Calculated properties

With r2SCAN with spin–orbit coupling, we obtain for CB electrons in NaCl-type YP (remark: The undoped crystal's own electrons and holes change the coefficient by 10 μV/K or more up to 10²⁰ per cm³ at 300 K, up to 10²⁰ at 600 K and up to 10²⁰ at 900 K, and the second set's often at heavier doping and lower temperature too. Those values hang on the overlap, and on giving electrons and holes the same relaxation time. r2SCAN can close a real gap. HSE06 gives these bands no gap) a thermopower S with 1e+18 carriers/cm³ at 600 K of -12 uV/K, a thermopower S with 1e+19 carriers/cm³ at 600 K of -12 uV/K, a thermopower S with 1e+20 carriers/cm³ at 600 K of -16 uV/K and a thermopower S with 1e+21 carriers/cm³ at 600 K of -33 uV/K.

Calculations on Gd2BiO2 (103) on MoP2 (021) with r2SCAN+rVV10 yield a separation work of 1.56 J/m², a minimum distance across the interface d_min of 2.14 Å and a work function of the film minus that of the substrate of -0.789 eV.

With DFT-r2SCAN, we obtain for BaMnN3 [Cmcm] (remark: has imaginary modes; may be too low, without LO-TO splitting) a phonon cutoff frequency of 1384 cm⁻¹.

Experiment gives W2ZnLa2Ba2O12 (R-3) a band gap of 3.75 eV (powder, diffuse reflectance). With DFT-HSE06, we obtain for W2ZnLa2Ba2O12 [R-3] a calculated band gap of 4.75 eV.

Calculations on InZn3La4 [R-3m] with DFT-r2SCAN yield a position of the reflectivity dip of 400 nm and a dip reflectance of 50 %.

With DFT-r2SCAN, we obtain for Cu7Ti10S20 [Cm] a magnetic moment per atom of 0.00 μB per atom.

With DFT-r2SCAN, we obtain for Y2V4Al3C3 [C2/c] an atomic volume of 14.2 Å3/atom.

With DFT-HSE06, we obtain for C19H16BrP [P21] a calculated band gap of 3.37 eV.

Calculations on Al5Sb3Se3 [Pmm2] with r2SCAN+rVV10 yield an energy above the convex hull of 48 meV per atom, an atomization energy per atom of 3.74 eV atom⁻¹, a crystal density of 3.98 g/cc and a formation energy E_f calculated with spin–orbit coupling (SOC) of -0.533 eV atom⁻¹.

With DFT-HSE06, we obtain for Zr2CB [Pmma] a density of states within about 0.2 eV of the Fermi energy of 0.326 states/eV per atom.

Calculations on Pt5Ca2Si2 [P4/mmm] with DFT-r2SCAN yield a bulk modulus of 143 GPa.

Calculations on WTaSSe3 [Cm] with rVV10 yield a length of lattice vector a of 26.49 Å, a b-axis lattice constant of 3.390 Å and a unit-cell edge length c of 5.879 Å.

With r2SCAN with HSE06 band edges, we obtain for a N-on-O substitution in CaSiB2O6 [R-3] a charge-state transition level (0/+1) referenced to the VBM of 1.43 eV, a donor ionization energy (0/+1) of 6.42 eV, an acceptor ionization energy (-1/0) of 3.54 eV and a charge-state transition level (-1/0) under the CBM of 4.31 eV.

Calculations on AlIr2Sr2Si [P4mm] (-3% biaxial strain in the (001) plane) with DFT-r2SCAN yield a density of states within about 0.2 eV of the Fermi energy of 0.659 states/eV per atom, a strain energy of 23.72 meV per atom and a mean in-plane stress (negative in compression) of -4.625 GPa.

With DFT-r2SCAN, we obtain for Ag2CuGeS4 [Pmn21] an occupation n_4p per Ge atom of 2.2, an occupation n_3p per S atom of 4.7 and a mean energy of the filled sulfur 3p states measured from the Fermi level of -3.33 eV.

With r2SCAN with HSE06 band edges, we obtain for a Ba vacancy in double perovskite ScBa2SbO6 (remark: further charges may be stable) an emission FWHM at 300 K for electron capture in charge state -1 of 0.59 eV.

With DFT-r2SCAN, we obtain for InLa3Ge2 [Immm] a formation energy per atom of -0.79 eV atom⁻¹.

With DFT-r2SCAN, we obtain for Zn2Ge2AsP3 [C2] (at 300 K) an ω at 50% κ_ph accumulation of 49 cm⁻¹ and an ω at 90% κ_ph accumulation of 102 cm⁻¹.

With r2SCAN+rVV10, we obtain for TlOH [P21] an effective mass of electrons of 0.40 m0.

With r2SCAN+U, we obtain for serrabrancaite (MnPO4·H2O) a mean atomic spin moment of manganese including its induced spin density of 4 μ_B.

Calculations on Sn2Ga8O15(101) surface [C2/c] with DFT-r2SCAN (remark: perhaps lowered by a distortion) yield a specific surface energy of 0.19 J/m².

Calculations on LaTeS [P4/nmm] with r2SCAN+rVV10 yield a Re(ε) at 633 nm of 0.31 and an imaginary dielectric function ε_2(633 nm) of 3.5.

Calculations on Fe4NiGe2 [R-3m] with DFT-r2SCAN yield a nearest-neighbour Fe–Ge distance of 2.44 Å, a minimum Fe–Fe interatomic distance of 2.46 Å and a nearest-neighbour Fe–Ni distance of 2.51 Å.

Calculations on a neutral Sc vacancy (site 1 of 2) in ScAgTe2 [P2/m] (32-atom cell, from the pure elements) with WC (remark: doubtful: it includes the strain energy of another functional's geometry) yield an energy of formation of 3.58 eV.

With DFT-r2SCAN, we obtain for fergusonite NbLaO4 [C2/c] an effective mass of electrons of 1.80 m0.

Calculations on MnCuCsSe3 [P21/m] with r2SCAN+rVV10 yield a ⟨q_Bader⟩(Cs) of 0.78 e, a ⟨q_Bader⟩(Cu) of 0.39 e, a ⟨q_Bader⟩(Mn) of 1.19 e and a ⟨q_Bader⟩(Se) of -0.79 e.

Calculations on CuSmSrSe2S [Cmcm] with DFT-r2SCAN (remark: 4f levels left out) yield an energy above the convex hull of 0.0 meV per atom and a crystal density of 5.67 g/cc.

With DFT-r2SCAN, we obtain for Sr2GdCu2GaO7 [Ima2] a density of states effective mass for electrons of 2.1 m0, an effective density of states in the conduction band at 300 K of 7.4e+19 cm⁻³, a splitting between the lowest CB and the next like-spin CB of 0.00 eV, a hole effective mass of 0.61 m0, an effective hole mass for density of states calculations of 2.3 m0 and an effective valence band density of states (300 K) of 8.6e+19 cm⁻³.

Calculations on the hexagonal Co (0001)/cubic GeTe (111) contact with r2SCAN+rVV10 with HSE06 band edges (remark: this method failed a lab check: a barrier's change between two metals on one substrate) yield a φ_Bn of 0.15 eV and a φ_Bp of 0.13 eV.

With DFT-r2SCAN, we obtain for SnSc3K3S8 [R-3m] (at 300 K) a phonon frequency at 50% of cumulative κ_lat (grain size 100 nm) of 65 cm⁻¹ and a phonon frequency at 90% of cumulative κ_lat (grain size 100 nm) of 249 cm⁻¹.

Calculations on O on As's site in InAl2As3 [Cc] (site 4a at 0.14 0.09 0.39) with r2SCAN+rVV10 with HSE06 band edges yield a charge-state transition level (-1/+1) referenced to the VBM of 0.85 eV and a charge-state transition level (-1/+1) under the CBM of 1.18 eV.

With DFT-HSE06, we obtain for Sc5AgS8 [F-43m] a calculated direct band gap of 2.41 eV and a calculated SOC-corrected band gap of 2.40 eV.